First-principles data

NbO2F [P21] by r2SCAN+rVV10 => highest vibration at Γ, without the longitudinal shift 934 cm⁻¹, strongest Raman line between 120 and 400 cm⁻¹ 287 cm⁻¹, scattering efficiency of the strongest Raman line between 120 and 400 cm⁻¹ 76.9 10⁻⁹ per cm and steradian, scattering efficiency of all the Raman lines between 120 and 400 cm⁻¹, longitudinal ones aside 231.4 10⁻⁹ per cm and steradian, share of the strongest Raman line between 120 and 400 cm⁻¹ in the spectrum's area 1 %
ScBeSiAs [P4/nmm, #129] by PBEsol => logarithmic mean energy of the phonons that couple 26.1 meV, product of λ and the phonons' mean square energy 203 meV²
Eu$_2$SF$_2$ [P$\bar{3}$m1, #164] by r2SCAN+rVV10 => magnetic moment 2.80 μB per atom
ZnTe–CdTe alloy (10% CdTe) doped with As to 10^17.85 cm⁻³ and grown at 1000 °C at anion share 0.5 by HSE (33% exact exchange) defect energies in mass action => log10 of the holes per cm³ 17.73, log10 of the compensating charge per cm³ 13.21, supersaturation -0.759 eV
ZrHfC2 [P-6m2] by PBEsol => lowest optical phonon at the zone centre (negative if imaginary) 189.8 cm⁻¹
cesium lead oxide Cs$_2$Pb$_2$O$_3$ [R3m, #160] by r2SCAN+rVV10 => formation energy -1.38 eV per atom
Ba-Rh-Bi compound Ba$_6$RhBi$_2$ [P$\bar{6}$2m, #189] by r2SCAN+rVV10 => volume 39.5 Å³ per atom
tetralithium silicate [Cmcm, #63] by r2SCAN => density 2.48 g/cm³, energy above competing phases -33 meV/atom, cohesive energy 5.03 eV/atom; vs measured: Li4SiO4 (P21/m): density 2.33 g/cm³
zinc manganese oxide ZnMn$_4$O$_5$ [I$\bar{4}$, #82], start: HSE06 by spin-polarised G0W0@HSE06 => margin from the conduction edge up to the lowest empty d level by G0W0 from HSE06 3.01 eV
Y-Ag-Al compound YAg$_2$Al [Fm$\bar{3}$m, #225] by PBEsol => bulk modulus 95 GPa
WMoCl6 [R3], transition: Curie by r2SCAN linear response, mean field => mean-field Curie temperature by linear response 470 K
LaHgI5 [Cm] by r2SCAN => electron effective mass 1.00 electron masses
BaSr3F8 [Pm-3m] by PET-OMAD-S (machine-learned potential) => shear modulus (Hill average) 30.90 GPa, Young's modulus (Hill average) 80.31 GPa, highest zone-centre vibration of the computed cell 349.3 cm⁻¹, energy of mixing from SrF2 and BaF2 in the Fm-3m structure 12.67 meV/atom, Poisson's ratio (Hill average) 0.299, longitudinal speed of sound in a polycrystal 4.868 km/s
titanium tantalum germanide TiTaGe$_2$ [Pmmm, #47] by PET-OMat-S (machine-learned potential) => formation energy -0.19 eV per atom
lanthanum platinum cadmium arsenide La$_6$Pt$_3$Cd$_2$As$_7$ [R3m, #160], ISPIN = 1 by r2SCAN => density 8.06 g/cm³, cohesive energy 4.86 eV/atom, states at Fermi level 0.24 per eV per atom
lanthanum manganese oxide [P2$_1$/c, #14], double counting: following, kelvin: 600 by PBEsol+DMFT at 600 K, paramagnetic => gap of the paramagnet by DMFT 0.5 eV, paramagnet's largest lasting local moment along one axis by DMFT 3.9 μB, largest instantaneous local moment along one axis by DMFT 4.00 μB; vs measured: LaMnO3 (Pnma): band gap 1.1 eV (approximate, p-type)
cubic perovskite cesium strontium chloride by HSE06 => magnetic moment 0.00 μB per atom
Lu-Co-Ga compound LuCoGa$_5$ [P4/mmm, #123] by r2SCAN => magnetic moment 0.00 μB per atom
Y-Ni-Al compound YNiAl$_2$ [Cmcm, #63] by r2SCAN => density 4.72 g/cm³, energy above competing phases -43 meV/atom, cohesive energy 4.67 eV/atom, states at Fermi level 0.38 per eV per atom
Co3NiAl4 [Im-3m] by revTPSS => magnetic moment 0.14 μB per atom
BaGaGeH [P3m1, #156] by MACE-MPA-0 (machine-learned potential) => volume 21.6 Å³ per atom
nickel palladium fluoride NiPdF$_4$ [P2$_1$/c, #14] by r2SCAN => largest altermagnetic splitting 0.24 eV, mean altermagnetic splitting 0.038 eV, lead of the best altermagnetic order over the best other 7.2 meV per magnetic atom
zirconium niobium boride ZrNb$_2$B$_6$ [R$\bar{3}$m, #166] by PET-OMAD-S (machine-learned potential) => transverse speed of sound in a polycrystal 5.391 km/s, elastic Debye temperature 839.4 K
lead diselenide [I4/mcm, #140], (112) face by r2SCAN+rVV10 => surface energy 0.39 J/m²
Sc-Co-Sn compound ScCoSn [P4$_2$/mmc, #131], transition: Néel by r2SCAN linear response, Monte Carlo => Néel temperature by linear response 406 K
LaOs2Si2 [I4/mmm], on the lattice of LaCo2Si2 by LDA => density of states within about 0.2 eV of the Fermi level 0.526 states/eV per atom
Ir-Au compound IrAu [P$\bar{6}$m2, #187] by PBEsol => volume 15.5 Å³ per atom
calcium carbodiimide [R$\bar{3}$m, #166], (0001) biaxial strain, ε = +0.75% by WC => lowest optical phonon at the zone centre (negative if imaginary) 254.0 cm⁻¹
molybdenum dihydride [I4/mmm, #139], using the TiH$_2$ cell parameters by PBEsol => elastic Debye temperature 594.4 K
indium metal [I4/mmm, #139] by MACE-MPA-0 (machine-learned potential) (remark: doubtful) => volume 27.2 Å³ per atom; vs measured: volume 26.14 Å³/atom (diffraction)
lithium indium bromide LiIn$_3$Br$_6$ [P2$_1$/c, #14] by r2SCAN+rVV10 with independent particles and HSE06's gap, where absorption reaches 1 per μm (remark: by direct transitions alone, 0.39 eV above the indirect gap) => photon energy at which absorption reaches 1 per μm 2.58 eV
sodium lanthanum antimonide Na$_3$LaSb$_2$ [Pmn2$_1$, #31] by r2SCAN+rVV10 => density 4.21 g/cm³, energy above competing phases 52 meV/atom, cohesive energy 3.03 eV/atom